Calculated properties

r²SCAN predicts that NbAuIn2 (P4/mmm) (on the lattice of NbCuIn2) has a bulk resistivity at room temperature of 9 μΩ-cm.
r²SCAN predicts that YCo3B2 (P6/mmm) has an average volume per atom of 11 Å3/atom. Measurements on YCo3B2 (P6/mmm) find a volume of 11.01 Å³/atom (diffraction).
r²SCAN predicts that a thin (010)-oriented layer of Rb2NiS2 (about 11 Å thick (on the ordered crystal's own axes), with Se for the outermost S) has a CBM depth below vacuum of 3.6 eV.
r²SCAN predicts that mullite-type Bi2Ga2Al2O9 has an rms displacement of Al along the a axis at 298 K of 0.065 Å, a b-axis RMS displacement of Al at 298 K of 0.064 Å, a root-mean-square displacement of aluminum along the c axis at 298 K of 0.067 Å, an rms displacement of O along the a axis at 298 K of 0.084 Å, a b-axis RMS displacement of O at 298 K of 0.081 Å and a root-mean-square displacement of oxygen along the c axis at 298 K of 0.084 Å.
r²SCAN predicts that Pt5InSi (P4/mmm) has a plasma frequency along the a axis of 4.8 eV and a c-axis plasma frequency of 4.3 eV.
r²SCAN+U gives Cs2TlCoF6 (Immm) an energy offset ΔE to the next same-spin valence band of 0.56 eV.
r²SCAN+U gives Sr6UO8 (Fm-3m) a 1D u_rms(Sr) at 298 K of 0.086 Å, a 1D u_rms(U) at 298 K of 0.062 Å and a 1D u_rms(O) at 298 K of 0.089 Å.
PET-MAD-S 1.6 (machine-learned potential) gives Sn2GeSeTe2 (P3m1) (-1% biaxial strain in the (0001) plane) a strain-induced change in total energy of 0.971 meV per atom and a mean in-plane stress σ_∥ (positive = tensile) of -0.518 GPa.
r²SCAN gives Ni8Pt2Sb (C2/m) an average Bader volume of Ni of 10.7 Å³, an average Bader volume of Pt of 16.4 Å³ and an average Bader volume of Sb of 16.1 Å³.
HSE06 gives Ag6BiPO8 (R3) (remark: doubtful) a theoretical lowest direct band-gap energy E_dir of 0.558 eV.
r²SCAN gives In2MoS2 (P63/mmc) a transport spin polarisation P_t (negative for minority spin) of 0.00 %, a smallest principal value of the plasma frequency tensor of 2.91 eV, a highest Drude plasma frequency along any direction of 7.82 eV, a resistivity × mean free path (ρλ) of 14.6 10⁻¹⁶ Ω m², a ρ × λ (best axis) of 11.0 10⁻¹⁶ Ω m² and a ρ_0λ along the worst transport axis of 42.0 10⁻¹⁶ Ω m².
r²SCAN+SOC predicts that Ti3TaC3 (Cmcm) (+1.6% biaxial strain in the (010) plane, other dimensions held) has an average DOS within approximately ±0.4 eV of the Fermi level of 0.365 states/eV per atom.
Meep, on r²SCAN+U with the gap of HSE06 gives Ti2V4O9 (P-3c1) a wire-grid extinction ratio (ER) at λ = 365 nm of 2.1 dB and a WGP transmittance at 365 nm of 81 %.
PBE0 gives S on the O site next to Al on the Ga site in monoclinic Ga2O3 (remark: Al_Ga–S_O(+6) can rearrange into a lower defect; Al_Ga–S_O(+6) may not be converged; the host may rearrange around Al_Ga–S_O(+4); the host may rearrange around Al_Ga–S_O(+6)) a (4+/6+) level relative to the valence band maximum of 0.89 eV.
r²SCAN gives Li2S (Pnma) (at 300 K) a cubic force at classical thermal amplitudes (% of harmonic) of 22, a four-phonon percentage of the total scattering rate of heat-carrying phonons of 27 and a percentage of lattice thermal conductivity from wave-like tunnelling of 28.
r²SCAN+rVV10 and r²SCAN predicts that Rb3OI (P63/mmc) has an electron–LO-phonon coupling constant α_e of 3.04, an electron polaron binding energy of 75 meV, an electron-polaron mass m_pol of 0.62 m_e, a hole Fröhlich coupling constant of 10.1 and an effective longitudinal optical phonon frequency of 24 meV.
r²SCAN gives a neutral missing Br atom in a sheet of PtSe2Br2 (20-atom cell) a theoretical largest gap near E_F of 0.346 eV and a theoretical ε(lowest unoccupied) − ε(highest occupied) of 0.346 eV.
HSE06 predicts that Cs2CuInCl6 (Fm-3m) has a theoretical lowest direct band-gap energy E_dir of 1.524 eV.
HSE06+D3 gives a sheet of VTeI (P21/m) (1 layer) an energy of cleavage of 0.2 J m⁻².
r²SCAN+rVV10 gives P4/mbm Nb3B2(100) on P21/c La2SiO5(010) (remark: this method failed a lab check: work of separation) an ideal work of separation (W_sep) of 1.63 J m⁻².
r²SCANh predicts that green phase BaHo2CuO5 has a ΔE_f of -3.1 eV per atom.
PET-OMAD-S (machine-learned potential) predicts that V3GaC2 (P63/mmc) has a minimum optical phonon frequency ω_min at the Γ point (imaginary modes negative) of 80.59 1/cm.
r²SCAN predicts that orthorhombic Sr2Si has a hole eff. mass (b direction) of 0.34 m_e, a hole effective mass along [100] of 0.77 m_e and a m*_h,∥c of 2.4 m_e.
PBEsol+U gives inverse trirutile V2WO6 a maximum polar LO phonon wavenumber of 752 1/cm.
HSE06 predicts that Ba11Ta6S26 (P1) has a theoretical lowest direct bandgap of 1.40 eV, a theoretical band gap with SOC of 1.39 eV and a theoretical smallest same-k valence-to-conduction gap with SOC of 1.39 eV.
r²SCAN with HSE06 band edges predicts that S on the P site in CdAsP (I212121) has a (0/+) level relative to the valence band maximum of 1.13 eV and a (0/+) level's depth below the conduction band minimum of 0.02 eV.
r²SCAN predicts that MgZr4N5 (I4/m) has a shear modulus of 168 GPa and a Young's modulus (Y) of 410 GPa.
r²SCAN+rVV10 predicts that the tetragonal MgF2 (100)/L-Mg2NF (001) interface has an ideal work of separation (W_sep) of 0.852 J m⁻², a minimum interfacial distance of 1.91 Å and an interface dipole potential of 1.76 eV.
r²SCANh gives KSn2I4Br (Cmcm) a ΔE_f of -0.9 eV per atom.
r²SCAN gives MgPtGe (Pnma) an average volume per atom of 17 Å3/atom.
r²SCAN gives Sr5Sn3 (I4/mcm) an average volume per atom of 38 Å3/atom. As measured, it has a volume of 36.60 Å³/atom (diffraction).
r²SCAN gives AgSb3S5 (C2/m) an average volume per atom of 24 Å3/atom.